First-principles data

| Crystal | Symmetry | System | expt. | Functional | Mean atomic volume [Å³ per atom] |
|---|---|---|---|---|---|
| C14 HfAl2 | P63/mmc | - | - | optB88-vdW | 17.2 |
| Be2O4Si | Pmn21 | - | Be2O4Si (R-3): volume = 8.75 Å³/atom (298 K, diffraction) | r2SCAN meta-GGA | 8.7 |
| Al2AsIn4PSb4 | C2 | at 2 GPa | - | DFT (PBEsol) | 28.8 |
| O4Rb2Te | I4/mmm | - | - | r2SCAN meta-GGA | 16.1 |